NaHf4N5 (I4/m, No. 87) by DFT (r2SCAN) => shear modulus 177 GPa, Young's modulus 427 GPa
YAu2 (I4/mmm, No. 139) by r2SCAN+D4 => energy of formation -0.92 eV/atom; vs experiment: formation enthalpy -253.8 kJ/mol (high-temperature direct synthesis calorimetry)
Pt5GaSi (P4/mmm, No. 123) by DFT (r2SCAN) => interband ε2 (0.5 eV) 39, interband ε2 (0.75 eV) 23, interband ε2 (1 eV) 20, interband ε2 (1.25 eV) 27, interband ε2 (1.5 eV) 43, interband ε2 (2 eV) 28
Ba2RhZn2 (C2/m, No. 12) by DFT (r2SCAN) => states at the Fermi level per eV per atom of its element (Ba 5d) 0.88, states at the Fermi level per eV per atom of its element (Rh 4d) 0.44, states at the Fermi level per eV per atom of its element (Zn 3d) 0.008